Computed values

DFT (r2SCAN) run on L12 Zn3Ti finished: volume = 14.6 Å³/atom [experiment: volume = 15.20 Å³/atom (diffraction)]
PET-MAD-S 1.6 (machine-learned potential) run on tetragonal TiPbO3 [P4mm], -0.8% (001) biaxial strain finished: energy relative to the unstrained cell = 0.586 meV/atom, mean in-plane stress, positive in tension = -0.825 GPa
DFT (PBEsol) run on HfSiC2 [R3m] (remark: doubtful) finished: mean electronic relative permittivity = 12.20, long-wavelength refractive index (mean over directions) = 3.493
DFT (r2SCAN) run on TlSbAs2O8 [P-3] finished: volume = 15.7 Å³/atom
PBE0 run on AlLuF6 [Fm-3m] finished: volume = 15.3 Å³/atom
DFT (PBEsol) run on Ni5PdGaTe2 [I4mm] finished: formation energy = -0.27 eV/atom
DFT (r2SCAN) run on delta′-NbN [P6_3/mmc], +1% (0001) biaxial strain finished: lowest optical phonon at the zone centre (negative if imaginary) = 163.3 cm⁻¹, resistivity from phonons at 300 K (in the basal plane) = 19.99 μΩ cm, resistivity from phonons at 300 K (along c) = 15.88 μΩ cm, electron-phonon coupling constant λ = 0.197, electrons' mean free path at 300 K = 14.39 nm [experiment: unstrained NbN (Fm-3m): electron–phonon coupling constant = 0.906 (by McMillan's formula); unstrained NbN (fcc, Fm-3m): resistivity = 78 μΩ cm]
r2SCAN+rVV10 run on Li3TlCl6 [P-31c] finished: formation energy = -1.63 eV/atom
DFT (PBEsol) run on La2NBr3 [Ibam], under 3 GPa pressure finished: calculated band gap = 2.70 eV
r2SCAN+D4 run on 3R-MoSeS [R3m] finished: electron effective mass = 0.73 m_e
vdW-DF-cx run on HfTi2N3 [P-3m1] finished: density of states within about 0.4 eV of the Fermi level = 0.365 states/eV per atom
DFT (r2SCAN) run on CuLiC4O4 [I-4] finished: magnetic moment = 0.00 μB/atom
HSE06+D3 run on NaSbTeSe [Pm] finished: formation energy = -0.62 eV/atom
DFT (PBE) run on vacancy-ordered double perovskite PbCs2Cl6 finished: volume = 35.5 Å³/atom [experiment: volume = 31.38 Å³/atom (diffraction)]
r2SCAN+rVV10 run on Mn3Cr2N5 [Cmc21] finished: density = 5.03 g/cm³, cohesive energy = 4.78 eV/atom, states at Fermi level = 0.365 per eV per atom
DFT (PBE) run on ScB2C2 [Pbam] finished: density = 3.25 g/cm³, energy above competing phases = 43 meV/atom, cohesive energy = 6.93 eV/atom, states at Fermi level = 0.20 per eV per atom [experiment: density = 3.35 g/cm³ (from unit cell)]
hybrid DFT (HSE06) run on LiCN [Pnma] finished: calculated least direct gap = 6.82 eV
DD-r2SCANH with spin-orbit coupling run on Rb2O2 [Immm] finished: calculated band gap = 5.58 eV
DFT (r2SCAN) run on CrTlSe2 [P-3m1] (remark: the magnetic order is undecided) finished: largest atomic moment = 2.98 μB, magnetisation = 0.00 T, size of the spin polarisation at Fermi level = 0.0 %, lead of parallel spins over the best other order = -2 meV per magnetic atom
DFT (PBEsol) run on Al2Sr3Si4 [P-3m1] finished: logarithmic mean energy of the phonons that couple = 15.3 meV, London penetration depth without defects = 68 nm, coherence length without defects = 153 nm, spread of the superconducting gap over the Fermi surface = 93 %, product of λ and the phonons' mean square energy = 266 meV²
MS2 run on ZnMg2O3 [I4/mmm], +2.25% biaxial (001) strain at constant perpendicular cell length finished: hole mass (harmonic mean over directions) = 0.875 m_e
r2SCAN+rVV10 run on chalcopyrite SnZnAs2 finished: density = 5.55 g/cm³, energy above competing phases = -98 meV/atom, cohesive energy = 3.07 eV/atom [experiment: density = 5.53 g/cm³ (chalcopyrite, pycnometric)]
DFT (r2SCAN) run on InLuN2 [R-3m] finished: formation energy = -0.99 eV/atom
DFT (r2SCAN) run on CeCdF6 [Pmn21] finished: formation energy = -3.43 eV/atom
PW91 run on zinc-blende CdTe [F-43m], +1.2% (001) biaxial strain finished: electron effective mass = 0.06 m_e [experiment: unstrained CdTe (F-43m): electron mass = 0.11 m_e (298 K)]
r2SCAN, of the electrons alone, at long wavelengths run on TaO2F [P4/mmm] finished: refractive index = 2.044, birefringence = 0.594
DFT (PBE) run on ZrBe4C3 [R-3m] finished: volume = 8.4 Å³/atom
DFT (PBE) run on BaSb2 [Cmcm] finished: density = 5.95 g/cm³, energy above competing phases = 50 meV/atom, cohesive energy = 3.11 eV/atom, states at Fermi level = 0.27 per eV per atom
r2SCAN+rVV10 run on TiBrF3 [P4/mmm] finished: density = 3.36 g/cm³, energy above competing phases = 54 meV/atom, cohesive energy = 4.83 eV/atom
DFT (r2SCAN) run on fluorite-type CoSi2 [Fm-3m], uniaxial strain ∥ [001]: -0.75% finished: density of states within about 0.2 eV of the Fermi level = 0.321 states/eV per atom, mean Fermi velocity = 7.874 10⁵ m/s, Drude plasma energy (mean over directions) = 6.552 eV, Drude plasma energy (in the basal plane) = 6.572 eV, Drude plasma energy (along c) = 6.510 eV, resistivity times mean free path, ρλ (mean over directions) = 9.323 10⁻¹⁶ Ω m² [experiment: unstrained CoSi2 (Fm-3m): plasma energy = 5.8 eV (optical)]
DFT (r2SCAN) run on (0001) Hf4CS surface [P6_3/mmc] finished: surface energy = 1.57 J/m2
DFT (PBEsol) run on Tl2Pd3Se2 [R-3m] finished: rise of pressure for each kelvin at fixed volume and 300 K by PBEsol = 3.89 MPa/K